Simulation summary

| Compound | Symmetry | System | Functional | Result | experimental value |
|---|---|---|---|---|---|
| Ti3Sn2B4 | P-6m2 | - | PBE | ΔHf -0.74 eV per atom | - |
| Ti2TaRu3 | P4/mmm | - | PBEsol | bulk modulus 244 GPa | - |
| VRuSi | No. 216 | - | rev-vdW-DF2 | average volume per atom 15.5 Å³/atom | - |
| Li8Pb5 | I4/mmm | - | PBE | average volume per atom 21.1 Å³/atom | - |
| YGaN2 | P-4m2 | -1% biaxial strain in the (001) plane | GW (G0W0 from PBEsol) | calculated VBM–CBM gap 1.33 eV | - |
| Rh2FeSn | Fm-3m | - | r2SCAN | largest atomic magnetic moment 3.37 μ_B; Js 0.00 T; Fermi-level spin polarization magnitude 0.0 %; energy advantage of parallel spin alignment over the best alternative arrangement -13 meV per magnetic atom | Rh2FeSn (I4/mmm): saturation moment per atom = 0.925 μB |
| EuZrP2 | No. 166 | - | r2SCAN | largest atomic magnetic moment 6.61 μ_B; Js 0.00 T; Fermi-level spin polarization magnitude 0.0 %; energy advantage of parallel spin alignment over the best alternative arrangement -7 meV per magnetic atom | - |
| Ta4Nb2CN5 | Pm | - | PBE | average volume per atom 11.7 Å³/atom | - |
| EuTcH8 | C2/m | - | r2SCAN | largest atomic magnetic moment 6.68 μ_B; Js 0.97 T; energy advantage of parallel spin alignment over the best alternative arrangement 1 meV per magnetic atom | - |
| Th3P4-type Th3Sb4 | - | - | HSE06 | calculated VBM–CBM gap 0.24 eV | - |
| B2 RuTi | Pm-3m | - | PBEsol | average volume per atom 14.1 Å³/atom | volume = 14.42 Å³/atom (diffraction) |
| Ba4Fe6O13 | I-43m | - | r²SCAN+U | calculated min. direct gap 3.30 eV | - |
| WS2 (tungsten(IV) sulfide) | No. 166 | - | r²SCAN+rVV10 | average volume per atom 19.0 Å³/atom | WS2 (R3m): volume = 17.74 Å³/atom (diffraction) |
| La2Th | R3m | - | r2SCAN | theoretical density 7.99 g/cc; cohesive energy 4.55 eV per atom | - |
| CaSiN2 (calcium silicon nitride) | No. 122 | wavelength: 1064 | crystal optics for second-harmonic generation (r²SCAN's bands, shifted to HSE06's gap) | birefringence (λ = 1064 nm) 0.031; shortest phase-matched second-harmonic wavelength 690 nm | - |
| KNaThF6 | No. 147 | - | r2SCAN | ΔHf -3.87 eV per atom | - |